Computed values

Q: What does DFT (r2SCAN) give for Li₃AlMo₂O₁₄As₂ in P1̄?
A: The elastic constant (C24) is 14.6 GPa, the elastic constant (C25) is -0.3 GPa, the elastic constant (C26) is -18.7 GPa, the elastic constant (C34) is 18.0 GPa, the elastic constant (C35) is 7.5 GPa and the elastic constant (C36) is -11.3 GPa.

Task: estimate the DFT (r2SCAN) result for Be₂CaP₂ in P3̄m1.
Answer: magnetic moment 0.00 μB per atom

Task: estimate the DFT (r2SCAN) result for L12 TiPd3 in Pm-3m.
Answer: lattice constant a 3.893 Å, density 10.33 g/cm³, mean distance to the nearest neighbour 2.753 Å and mean distance from Ti to its 12 nearest neighbours 2.753 Å
In the lab, TiPd3 (Pm-3m) shows a = 3.82 Å (diffraction).

Task: estimate the DFT (r2SCAN) result for GaCo₄CuS₈ in F4̄3m (600 K).
Answer: cubic forces at classical thermal displacements percent of harmonic 19, four phonon percent of heat carrying phonons scattering 8 and tunnelling percent of conductivity 3

Q: What does hybrid DFT (HSE06) give for Va_In in ordered In₀.₂₅Ga₀.₇₅N in Cm (remark: further charges may be stable)?
A: The transition level above valence band (0/-1) is 1.32 eV, the transition level below conduction band (0/-1) is 0.86 eV, the transition level above valence band (-1/-2) is 1.73 eV and the transition level below conduction band (-1/-2) is 0.45 eV.

Q: What does DFT (r2SCAN) give for IrNiBa₂O₆ in R3̄m?
A: The density is 7.62 g/cm³, the energy above competing phases is 15 meV/atom and the cohesive energy is 5.20 eV/atom.

Q: What does hybrid DFT (HSE06) give for PtRhBa₂N in P4/mmm?
A: The calculated band gap is 0.00 eV.

Task: estimate the DFT-PBEsol result for AlN in P42/mnm.
Answer: lowest optical phonon at the zone centre (negative if imaginary) 142.6 cm⁻¹, mean lattice thermal conductivity at 300 K 214.9 W/(m K), lattice thermal conductivity across the c axis at 300 K 185.1 W/(m K), lattice thermal conductivity along the c axis at 300 K 274.6 W/(m K) and mean lattice thermal conductivity at 300 K with a single isotope of each element 215.2 W/(m K)
In experiments on AlN (P63mc), the thermal conductivity is 285 W/(m K) (295 K) and the thermal conductivity is 285 W/(m K) (300 K). In experiments on AlN (wurtzite, P63mc), the thermal conductivity is 260 W/(m K).

Q: What does hybrid DFT (HSE06) give for BeCd4Se2Te3 in Cm?
A: The calculated smallest direct gap is 1.491 eV.

Q: What does DFT (r2SCAN) give for L21 InAu₂Er?
A: The colour CIELAB (L*) is 90, the colour CIELAB (a*) is -4, the colour CIELAB (b*) is 16 and the colour CIELAB (C*) is 17.

Task: estimate the hybrid DFT (HSE06) result for RbPuP2S7 in P21/c.
Answer: calculated band gap 3.16 eV

Task: estimate the DFT (r2SCAN) result for Ga₄ZnBa₃ in Pmmn.
Answer: field gradient Vzz (Zn) -7.42 ×10²¹ V/m², field gradient's asymmetry (Zn) 0.42, quadrupole coupling size (Zn) 21.9 MHz and highest NQR line (Zn) 6.36 MHz

Q: What does DFT (r2SCAN) give for rock-salt mercury(II) oxide?
A: The density is 12.56 g/cm³, the cohesive energy is 1.89 eV/atom and the states at Fermi level is 0.296 per eV per atom.
Experiment gives HgO (Pnma) a cohesive energy of 401.32 kJ/mol (enthalpy of atomisation at 298.15 K). Experiment gives HgO (montroydite, Pnma) a density of 11.211 g/cm³ (298 K, X-ray cell volume).

Q: What does DFT (r2SCAN) give for La8Ti in I4/mmm?
A: The formation energy is 0.09 eV per atom.

Q: What does r2SCAN+rVV10 give for AlBiSr₂Se₅ in Cmc2₁ (600 K)?
A: The lattice thermal conductivity within one 100 nm grain (a) is 1.1 W/(m K), the lattice thermal conductivity within one 100 nm grain (b) is 0.42 W/(m K) and the lattice thermal conductivity within one 100 nm grain (c) is 0.48 W/(m K).

Task: estimate the DFT (r2SCAN) result for PdZr₄Mg in P4/mmm.
Answer: mean Bader charge (Mg) 1.05 e and mean Bader charge (Pd) -1.57 e

Q: What does HSE06+D3(BJ) give for NS₂O in P1̄ (pressure: 4 GPa)?
A: The lowest optical phonon at the zone centre (negative if imaginary) is 46.37 cm⁻¹.

Q: What does DFT (r2SCAN) give for NpSc₂Na₃S₆ in C2/m?
A: The sizes of spin moments (with spin-orbit coupling, Np) is 3.40 μB.

Q: What does r2SCAN+rVV10 give for a cubic Ar(110)/orthorhombic Y₃TaO₇(100) stack, fit 3?
A: The work of separation is 0.185 J/m², the shortest distance across is 3.12 Å and the interface dipole is -0.373 eV.

Q: What does DFT (r2SCAN) give for ScAgP₂O₇ in C2?
A: The mean on site force constant (Ag) is 71 N/m, the mean on site force constant (Sc) is 242 N/m, the mean on site force constant (P) is 987 N/m and the mean on site force constant (O) is 353 N/m.

Task: estimate the hybrid DFT (HSE06) result for the Oᵢ-Al_Ga associate in beta-gallium(III) oxide in C2/m.
Answer: net spin moment (charge +1) 1 μB, net spin moment (charge 0) 0 μB and net spin moment (charge -2) 0 μB

Task: estimate the r2SCAN+rVV10 result for a tetragonal CaHI(001)/rhombohedral Ba₃V₂O₈(011̄2) stack.
Answer: work of separation 0.25 J/m², shortest distance across 3.21 Å and interface dipole 0.19 eV

Task: estimate the r2SCAN + spin-orbit coupling result for holes in CaWON2 in P1 (remark: The undoped crystal's own electrons and holes change the coefficient by 10 μV/K or more up to 10¹⁸ per cm³ at 900 K, and the second set's often at heavier doping and lower temperature too. Those values hang on the gap, and on giving electrons and holes the same relaxation time. r2SCAN usually makes a gap too narrow. HSE06 gives these bands a gap of 1.62 eV).
Answer: Seebeck coefficient at 600 K (doping 1e+18 per cm³) 667 μV/K, Seebeck coefficient at 600 K (doping 1e+19 per cm³) 469 μV/K, Seebeck coefficient at 600 K (doping 1e+20 per cm³) 273 μV/K and Seebeck coefficient at 600 K (doping 1e+21 per cm³) 92 μV/K

Q: What does DFT (r2SCAN) give for V₂Sc₄Ge₃C₃ in C2/c?
A: The band centre from the Fermi level (filled shells, Ge 4p) is -3.02 eV, the electrons per atom (filled shells, C 2p) is 3.4 and the band centre from the Fermi level (filled shells, C 2p) is -3.15 eV.

Q: What does r2SCAN+rVV10 give for MgBi₂Se₄ in R3̄m?
A: The layer electron affinity is 4.48 eV, the layer thickness between outermost nuclei is 10.13 Å, the layer strain when freed is -0.2 %, the layer spacing in the crystal is 13.00 Å and the shortest contact between layers is 3.72 Å.

Q: What does LAK give for Mn2C in I4/mcm?
A: The density of states within about 0.4 eV of the Fermi level is 0.496 states/eV per atom, the spin polarisation near the Fermi level is 10.37 % and the largest spin moment on one atom is 2.928 μB.

Q: What does r2SCAN+rVV10 give for Cu(111) on HfO2(210) (polar orthorhombic hafnia structure)?
A: The spacing is 1.82 Å.

Task: estimate the DFT (r2SCAN) result for Y₂CaS₄ in Pnma (300 K).
Answer: lattice thermal conductivity within one 100 nm grain (a) 1.8 W/(m K), lattice thermal conductivity within one 100 nm grain (b) 4.0 W/(m K) and lattice thermal conductivity within one 100 nm grain (c) 1.7 W/(m K)

Q: What does hybrid DFT (HSE06) give for Ge in place of Si at the interface of ScSi(010) on Si(001) (1.69×10¹⁴ per cm²) (remark: the Fermi level reaches a band edge; an idealized interface; the same calculation in r2SCAN failed its lab check)?
A: The electron barrier is -0.01 eV and the hole barrier is 1.16 eV.

Task: estimate the r2SCAN+rVV10 result for AlSiAsSe in P3m1 (at 300 K).
Answer: median speed (heat carriers along the best direction) 2.3 km/s and median lifetime (heat carriers along the best direction) 41 ps

Q: What does PBEsol+D3 give for NaBrF₂ in R3̄m (pressure: 5 GPa)?
A: The volume is 15.8 Å³ per atom.

Task: estimate the r2SCAN+rVV10 result for C₆H₄N₂O₅ in P2₁2₁2₁.
Answer: volume 9.8 Å³ per atom
When C6H4N2O5 (P212121) is measured, the volume is 10.57 Å³/atom (293 K, diffraction).